First-principles data

## tetragonal Ag₂HgSiS₄ (I4̄2m, no. 121)
r2SCAN results
remark: without LO-TO splitting
highest optical phonon frequency at Γ: 504 cm^-1

## tetragonal Sc₂AuAl (P4/mmm, no. 123)
HSE06 results
remark: without LO-TO splitting
highest optical phonon frequency at Γ: 265 cm^-1

## B7P2Bi3Sb2 (R3m), at 2.5 GPa
SevenNet-l3i5 (machine-learned potential) results
remark: without LO-TO splitting
highest optical phonon frequency at Γ: 749 cm^-1

## Y2Ag2Se3S (Cm), at 6 GPa
r2SCAN results
remark: without LO-TO splitting
highest optical phonon frequency at Γ: 302 cm^-1

## LaRh2B2P (I4/mmm)
r2SCAN results
remark: without LO-TO splitting
highest optical phonon frequency at Γ: 545 cm^-1

## RbSm2Ag3Se5 (Cmcm)
r²SCAN+rVV10 results
remark: without LO-TO splitting
highest optical phonon frequency at Γ: 192 cm^-1

## orthorhombic Ge₂ZrTiO₈ (Cmm2, no. 35)
PBEsol results
remark: without LO-TO splitting
highest optical phonon frequency at Γ: 798 cm^-1

## tetragonal MgCoO₂ (P4/mmm, no. 123)
SOGGA results
remark: not the ground state; without LO-TO splitting
highest optical phonon frequency at Γ: 499 cm^-1

## orthorhombic BaBi₂Te₄ (Cmcm, no. 63)
r²SCAN+rVV10 results
remark: has imaginary modes; without LO-TO splitting
highest optical phonon frequency at Γ: 137 cm^-1

## tetragonal LaNiSb₂ (P4/nmm, no. 129)
r2SCAN results
remark: has imaginary modes; without LO-TO splitting
highest optical phonon frequency at Γ: 203 cm^-1

## Cu2Al3 (P-3m1)
PET-OMat-S (machine-learned potential) results
remark: without LO-TO splitting
highest optical phonon frequency at Γ: 345 cm^-1

## trigonal RbCdSbF₆ (P312, no. 149)
SevenNet-0 (machine-learned potential) results
remark: without LO-TO splitting
highest optical phonon frequency at Γ: 396 cm^-1

## cubic TaIrSi (F4̄3m, no. 216)
HSE06 results
remark: without LO-TO splitting
highest optical phonon frequency at Γ: 299 cm^-1

## trigonal Pt₃Au₂ (P3̄m1, no. 164)
PET-MAD-S 1.6 (machine-learned potential) results
remark: without LO-TO splitting
highest optical phonon frequency at Γ: 150 cm^-1

## orthorhombic TaNb₂C₂ (Immm, no. 71)
PBEsol results
remark: without LO-TO splitting
highest optical phonon frequency at Γ: 697 cm^-1

## orthorhombic Si₃Ge₂Sn (Imm2, no. 44)
PET-OMat-S (machine-learned potential) results
remark: without LO-TO splitting
highest optical phonon frequency at Γ: 440 cm^-1

## orthorhombic YNiIn₂ (Cmcm, no. 63)
r2SCAN results
remark: without LO-TO splitting
highest optical phonon frequency at Γ: 197 cm^-1

## HfSnO4 (I-4m2)
r2SCAN results
remark: without LO-TO splitting
highest optical phonon frequency at Γ: 721 cm^-1

## trigonal InGa₂Al₃Sb₆ (P3m1, no. 156), under 1 GPa
r2SCAN results
remark: without LO-TO splitting
highest optical phonon frequency at Γ: 335 cm^-1

## r-BN (R3m, no. 160), ε_[112̄0] = -2%, uniaxial
rev-vdW-DF2 results
remark: without LO-TO splitting
highest optical phonon frequency at Γ: 1397 cm^-1
expt.: unstrained BN (rhombohedral, ABC stacking, R3m): highest zone-centre phonon = 1366 cm⁻¹ (powder, Raman spectroscopy)

## triclinic BaPdF₅ (P1̄, no. 2)
r2SCAN results
remark: without LO-TO splitting
highest optical phonon frequency at Γ: 600 cm^-1

## rhombohedral Cd₃HgSe₄ (R3m, no. 160)
PBEsol results
remark: without LO-TO splitting
highest optical phonon frequency at Γ: 191 cm^-1

## Mg2TiRh4In (P4/mmm)
PET-OMat-S (machine-learned potential) results
remark: without LO-TO splitting
highest optical phonon frequency at Γ: 324 cm^-1

## orthorhombic SrI₂ (Pnma, no. 62)
r²SCAN+rVV10 results
remark: without LO-TO splitting
highest optical phonon frequency at Γ: 138 cm^-1